Simulation summary

When GdFe3 (R-3m) is measured, the volume is 15.70 Å³/atom (diffraction). PuNi3-type GdFe3 was studied in r2SCAN, where its volume equals 16.0 Å³/atom.
Within r2SCAN, Cr2NiRh5 (I4/mmm) is found to have a width of hyperbolic range of 0.00 eV and a mean interband ε2 from 800 to 2500 nm of 52.
The point defect Ta_{Ti} in Mg2TiIr5B2 (P4/mbm) (1 in every 4 substituted) was studied in r2SCAN, where its lattice constant a equals 9.488 Å, its lattice constant c equals 2.950 Å, its mean distance from the doped site to its 8 nearest neighbours equals 2.636 Å and its change in volume per atom equals 0.759 %.
Within r2SCAN, a NiAuSn(100) slab (Pnma) (non-spin-polarized) is found to have a work function of 4.68 eV.
As measured, Rb2LiGaF6 (Fm-3m) has a = 8.208 Å (powder, X-ray diffraction). Within PBEsol, Rb2LiGaF6 (Fm-3m) is found to have a density of 4.437 g/cm³, a mean distance to the nearest neighbour of 2.136 Å, a lattice constant a of 8.150 Å and a mean distance from the Rb site to its 12 nearest neighbours of 2.884 Å.
Within r2SCAN+rVV10, BaCoZnP (P4/nmm) is found to have a reflectance (450 nm) of 50 %, a reflectance (550 nm) of 48 %, a reflectance (633 nm) of 59 % and a reflectance (650 nm) of 60 %.
C10H22Cl4N2Pd (P21/c) was studied in r2SCAN+rVV10, where its electron density of states mass equals 13 m_e, its effective density of conduction states at 300 K equals 1.2e+21 per cm³, its distance to the next conduction band equals 0.00 eV, its hole mass equals 10 m_e, its hole density of states mass equals 9.1 m_e and its effective density of valence states at 300 K equals 6.8e+20 per cm³.
NbPt on amorphous ZrO2 was studied in r2SCAN with HSE06 band edges (remark: a learned potential made the glass; doubtful), where its hole barrier equals 3.77 eV.